Q: What does r²SCAN give for orthorhombic La3CuAg (Cmcm, orthorhombic)?
A: The E_hull is 41 meV atom⁻¹, the E_coh per atom is 3.85 eV per atom, the Fermi-level density of states is 0.89 per eV per atom, the Sommerfeld constant without mass enhancement is 10.50 mJ/(mol K²) and the density is 6.81 g/cm3.

Q: What does r²SCAN give for tetragonal SrIrZn2Ga (P4/mmm, tetragonal)?
A: The E_hull is 19 meV atom⁻¹, the E_coh per atom is 3.39 eV per atom, the Fermi-level density of states is 0.36 per eV per atom, the Sommerfeld constant without mass enhancement is 4.25 mJ/(mol K²), the density is 7.19 g/cm3 and the SOC-corrected formation energy is -0.449 eV per atom.

Q: What does r²SCAN+DMFT at 600 K with a fixed double counting give for Ti5NbC3 (C2/m) (double counting: fixed, bands: r2scan, kelvin: 600)?
A: The magnetic-ion character at the poorer band edge in DMFT, set to 0 if gapless or if a wide band determines the gap is 0.00 % and the electronic heat capacity coefficient by DMFT is 15.48 mJ/(mol K²).

Q: What does r²SCAN give for hexagonal CoNb4S8 (P63/mmc, hexagonal)?
A: The E_hull is 0.0 meV atom⁻¹, the E_coh per atom is 5.37 eV per atom, the Fermi-level density of states is 0.32 per eV per atom, the Sommerfeld constant without mass enhancement is 9.9 mJ/(mol K²) and the density is 4.91 g/cm3.

Q: What does r²SCAN give for Fe4Ni7Zn (P-1)?
A: The E_hull is 70 meV atom⁻¹, the E_coh per atom is 4.46 eV per atom, the Fermi-level density of states is 0.68 per eV per atom, the Sommerfeld constant without mass enhancement is 19.2 mJ/(mol K²) and the density is 8.66 g/cm3.

Task: estimate the r²SCAN result for NiRhBi2 (P-3m1).
Answer: E_hull 83 meV atom⁻¹, E_coh per atom 3.75 eV per atom, Fermi-level density of states 0.58 per eV per atom, Sommerfeld constant without mass enhancement 5.48 mJ/(mol K²), density 11.93 g/cm3 and SOC-corrected formation energy -0.017 eV per atom

Task: estimate the GGA-PBEsol result for tetragonal HfZrCO (P4/mmm, tetragonal).
Answer: wavenumber of the lowest-lying optical phonon at the Brillouin zone centre (negative if imaginary) 162.5 cm^-1, average linear thermal expansion coefficient at room temperature 7.733 10⁻⁶/K, α_⊥c(300 K) 8.724 10⁻⁶/K, linear thermal expansion coefficient parallel to the c axis at room temperature 5.751 10⁻⁶/K, Grüneisen constant γ at room temperature 2.012 and C_p at room temperature 82.52 J/(mol K)

Task: estimate the r²SCAN+rVV10 result for monoclinic niobium ditelluride (NbTe2).
Answer: vibrational entropy at 50 K 15.9 J/(mol K), vibrational entropy at 100 K 44.7 J/(mol K), vibrational entropy at 200 K 87.9 J/(mol K), vibrational entropy at 298 K 115.8 J/(mol K), vibrational entropy at 600 K 167.1 J/(mol K) and vibrational entropy at 1000 K 204.9 J/(mol K)

Task: estimate the PBEsol+DMFT result for niobium gallium carbide MAX phase (Nb2GaC).
Answer: electronic specific heat coefficient C_el/T 4.528 mJ/(mol K²)

Q: What does PBEsol+DMFT give for tetragonal FeGe2 (iron digermanide) (I4/mcm, tetragonal) (-1.6% [001] uniaxial strain)?
A: The electronic specific heat coefficient C_el/T is 32.79 mJ/(mol K²).

Q: What does r²SCAN give for cubic Y6Pt13Al4 (Im-3m, cubic)?
A: The specific heat capacity at room temperature is 0.176 J g⁻¹ K⁻¹ and the electronic specific heat C_el is 5 J/(mol K).

Task: estimate the r²SCAN result for orthorhombic BaCa3Rh (Imm2, orthorhombic).
Answer: E_hull 28 meV atom⁻¹, E_coh per atom 2.96 eV per atom, Fermi-level density of states 0.58 per eV per atom, Sommerfeld constant without mass enhancement 6.80 mJ/(mol K²) and density 3.20 g/cm3

Q: What does r²SCAN give for orthorhombic Y2FeNiSi4 (Amm2, orthorhombic)?
A: The E_hull is 51 meV atom⁻¹, the E_coh per atom is 5.23 eV per atom, the Fermi-level density of states is 0.42 per eV per atom, the Sommerfeld constant without mass enhancement is 7.84 mJ/(mol K²) and the density is 5.12 g/cm3.

Task: estimate the r²SCAN result for orthorhombic Nb12RuSn3 (Pmmm, orthorhombic).
Answer: E_hull 4 meV atom⁻¹, E_coh per atom 6.06 eV per atom, Fermi-level density of states 0.78 per eV per atom, Sommerfeld constant without mass enhancement 29.6 mJ/(mol K²), density 8.96 g/cm3 and SOC-corrected formation energy -0.229 eV per atom

Task: estimate the r²SCAN result for orthorhombic AgTaSe3 (Cmcm, orthorhombic).
Answer: E_hull 40 meV atom⁻¹, E_coh per atom 4.29 eV per atom, Fermi-level density of states 0.03 per eV per atom, Sommerfeld constant without mass enhancement 0.35 mJ/(mol K²), density 8.16 g/cm3 and SOC-corrected formation energy -0.604 eV per atom

Task: estimate the r²SCAN result for monoclinic Sr2Pd2Pb (C2/c, monoclinic).
Answer: E_hull 18 meV atom⁻¹, E_coh per atom 3.60 eV per atom, Fermi-level density of states 0.63 per eV per atom, Sommerfeld constant without mass enhancement 7.35 mJ/(mol K²), density 7.53 g/cm3 and SOC-corrected formation energy -0.685 eV per atom

Task: estimate the r²SCAN result for tetragonal YSc2InO (P4/mmm, tetragonal).
Answer: E_hull 35 meV atom⁻¹, E_coh per atom 5.06 eV per atom, Fermi-level density of states 0.72 per eV per atom, Sommerfeld constant without mass enhancement 8.45 mJ/(mol K²) and density 5.43 g/cm3

Task: estimate the r²SCAN result for cubic Ca6GeO8 (Fm-3m, cubic).
Answer: vibrational entropy at 50 K 8 J/(mol K), vibrational entropy at 100 K 50 J/(mol K), vibrational entropy at 200 K 171 J/(mol K), vibrational entropy at 298 K 282 J/(mol K), vibrational entropy at 600 K 514 J/(mol K) and vibrational entropy at 1000 K 699 J/(mol K)

Task: estimate the PBEsol+DMFT result for rhombohedral BaCoZnAl (R3m, rhombohedral) (biaxially strained by +1.5% in the (11-20) plane).
Answer: electronic specific heat coefficient C_el/T 9.832 mJ/(mol K²)

Task: estimate the PBEsol+DMFT result for kagome iron germanide (FeGe) (+1.6% [11-20] uniaxial strain).
Answer: electronic specific heat coefficient C_el/T 37.72 mJ/(mol K²)
In experiments on FeGe (P213), the Sommerfeld coefficient is 10.6 mJ/(mol K²) (at low temperatures, from the heat capacity, on single crystals).

Q: What does r²SCAN+rVV10 give for rhombohedral Y8C3O (R-3m, rhombohedral)?
A: The E_hull is 29 meV atom⁻¹, the E_coh per atom is 5.91 eV per atom, the Fermi-level density of states is 0.57 per eV per atom, the Sommerfeld constant without mass enhancement is 16.1 mJ/(mol K²) and the density is 4.80 g/cm3.

Task: estimate the r²SCAN result for cubic IrPtGe (F-43m, cubic).
Answer: E_hull 50 meV atom⁻¹, E_coh per atom 5.86 eV per atom, Fermi-level density of states 0.30 per eV per atom, Sommerfeld constant without mass enhancement 2.16 mJ/(mol K²), density 15.92 g/cm3 and SOC-corrected formation energy -0.257 eV per atom

Task: estimate the r²SCAN result for orthorhombic MnAl2 (Pnma, orthorhombic).
Answer: E_hull 9 meV atom⁻¹, E_coh per atom 3.73 eV per atom, Fermi-level density of states 0.37 per eV per atom, Sommerfeld constant without mass enhancement 2.64 mJ/(mol K²) and density 4.25 g/cm3

Q: What does GGA-PBEsol give for thortveitite-type indium disilicate (In2Si2O7)?
A: The average linear thermal expansion coefficient at room temperature is 2.201 10⁻⁶/K, the Grüneisen constant γ at room temperature is 0.444, the C_p at room temperature is 189.5 J/(mol K) and the S_298.15 is 189.5 J/(mol K).